DFT results

Task: estimate the hybrid DFT (HSE06) result for RbCd2Zn2Sb3 (space group P63/mmc).
Answer: calculated band gap 0.5 eV

Q: What does hybrid DFT (HSE06) give for Zr2NiP (space group P21/m)?
A: The calculated band gap is 0.0 eV.

Q: What does GW (G0W0@PBE) give for CaMg2As2 (space group P-3m1)?
A: The calculated band gap is 2.0 eV.

Task: estimate the HSE06 with spin-orbit coupling result for KBa4Bi3O (space group I4/mcm).
Answer: calculated band gap 1.1 eV

Q: What does GW (G0W0@PBE) give for rock salt MgO?
A: The calculated band gap is 7.2 eV.
As measured, it has a band gap of 7.8 eV (direct).

Task: estimate the GW (G0W0@LDA) result for ScInN2 (space group P4/mmm) (at 6 GPa).
Answer: calculated band gap 1.6 eV

Q: What does DFT (r2SCAN) give for KCuZrSe3 (space group Cmcm)?
A: The calculated band gap is 0.5 eV.
Experimentally, it has a band gap of 0.9 eV (powder, diffuse reflectance).

Q: What does PBE+D3 give for β-SiC (-1% [110] uniaxial strain) (remark: doubtful)?
A: The calculated band gap is 1.3 eV.
When unstrained SiC (3C, F-43m) is measured, the band gap is 2.4 eV (indirect, low temperature).

Q: What does HSEsol give for RaTe (space group Pm-3m)?
A: The calculated band gap is 1.7 eV.

Q: What does G0W0 with spin-orbit coupling give for Ba2Bi2O2S3 (space group C2/m)?
A: The calculated band gap is 2.2 eV.

Q: What does r²SCAN+U+rVV10 give for MnPoBr6 (space group Fdd2)?
A: The calculated band gap is 2.7 eV.

Task: estimate the DFT (r2SCAN) result for cubic Ca2Sn (space group Fm-3m).
Answer: calculated band gap 0.9 eV
In the lab, Ca2Sn (Pnma) shows a band gap of 0.9 eV (298 K).

Task: estimate the hybrid DFT (HSE06) result for Li3AuS2 (space group Ibam).
Answer: calculated band gap 2.8 eV

Task: estimate the HSE06@PBE result for KTaO3 (space group Pm-3m) (-2.4% biaxial strain in the (001) plane).
Answer: calculated band gap 4.0 eV
When unstrained KTaO3 (Pm-3m) is measured, the band gap is 3.5 eV (powder, diffuse reflectance).

Task: estimate the hybrid DFT (HSE06) result for AlTe (space group P63/mmc).
Answer: calculated band gap 1.4 eV

Q: What does hybrid DFT (HSE06) give for Au2O3 (space group Fdd2)?
A: The calculated band gap is 2.5 eV.

Q: What does DFT (r2SCAN) give for BaGaSiH (space group P3m1)?
A: The calculated band gap is 0.8 eV.

Task: estimate the HSE06 with spin-orbit coupling result for CsRbSn2I6 (space group Fm-3m).
Answer: calculated band gap 0.1 eV
As measured, Cs0.5Rb0.5SnI3 (alloy, Pnma) has a band gap of 1.5 eV (film, photoluminescence peak).

Task: estimate the DFT (LDA) result for Ti2P3I3 (space group Pm) (fixed Hf2P3I3 cell).
Answer: calculated band gap 0.0 eV

Task: estimate the r²SCAN+rVV10 result for RbTlBr3 (space group C2/m).
Answer: calculated band gap 1.9 eV

Task: estimate the DFT (PBE) result for Ni5Si3 (space group Pbam).
Answer: calculated band gap 0.0 eV

Task: estimate the r²SCAN+U result for Ni2O3 (space group Cc).
Answer: calculated band gap 0.3 eV

Q: What does DFT (PBE) give for TaTiC2 (space group P4/mmm)?
A: The calculated band gap is 0.0 eV.

Q: What does DFT (r2SCAN) give for CaCd2Ge2 (space group I4/mmm)?
A: The calculated band gap is 0.0 eV.